Computed values

When BaCa2Mg2Ga2 (R-3m) is calculated with r²SCAN, the Ca NQCC (absolute value) is 0.221 MHz, the highest-frequency Ca NQR line is 0.047 MHz, the EFG Vzz (Mg) is 2.58 ×10²¹ V/m², the magnesium electric field gradient (EFG) asymmetry parameter is 0.00, the Mg NQCC (absolute value) is 12.4 MHz and the highest-frequency Mg NQR line is 3.72 MHz.
When BaAs2O6 (C2/c) (evaluated at temperature T = 300 K) is calculated with r²SCAN, the median free path of the heat carriers is 20 nm, the median group velocity of heat-carrying phonons is 2.2 km s⁻¹ and the median lifetime of the phonons responsible for heat conduction is 9.6 ps.
When K2Al2O(PO4)2 (P-1) is calculated with HSE06, the calculated energy gap is 6.7 eV.
We ran r²SCAN+U on BCAO (R-3) and found that its incompressibility is 67 GPa.
When Y3GaSi3 (Cmcm) is calculated with r²SCAN, the calculated energy gap is 0.0 eV.
When LaMgFeAl2 (P4/mmm) is calculated with r²SCAN, the imaginary part of the interband dielectric function at 0.5 eV is 18, the imaginary part of the interband dielectric function at 0.75 eV is 14, the imaginary part of the interband dielectric function at 1 eV is 25, the imaginary part of the interband dielectric function at 1.25 eV is 22, the imaginary part of the interband dielectric function at 1.5 eV is 18 and the imaginary part of the interband dielectric function at 2 eV is 17.
We ran r²SCAN on O 1s core electrons in CuNbO3F (P-1) (reference: IrO2, in space group 136) and found that its initial-state shift is -2.65 eV.
We ran PET-OMat-S (machine-learned potential) on Rh2In3 (P-3m1) (8 GPa) and found that its frequency of the lowest Γ-point optical mode (negative values denote imaginary frequencies) is 110.5 cm-1.
We ran revPBE0 on BeZnSe2 (Pmc21) and found that its calculated energy gap is 4.2 eV.
When BaMn2Bi2 (I4/mmm) is calculated with HSE06, the calculated Eg (direct) is 0.89 eV.
We ran r²SCAN+rVV10 on C5H6OS2 (Pna2_1) and found that its average electron effective mass is 7.10 m0.
When AuCrSe2 (R-3m) is calculated with r²SCAN with spin–orbit coupling, the Se orbital moment for magnetization along the a axis is 0.001 μ_B.
We ran r²SCAN on γ-titanium aluminide (P4/mmm) and found that its formation energy from the elements is -0.5 eV/atom. As measured, it has a formation enthalpy of -72.7 kJ/mol.
When Mg6GaO8 (Fm-3m) is calculated with HSE06, the calculated energy gap is 0.0 eV.
We ran EAM (force field) on TaNi5 (P-62m) (under uniaxial strain of -1.5% in the [0001] direction) and found that its frequency of the lowest Γ-point optical mode (negative values denote imaginary frequencies) is 137.4 cm-1.
We ran HSE06 on C24H20BrNO3 (P1) and found that its calculated energy gap is 5.1 eV.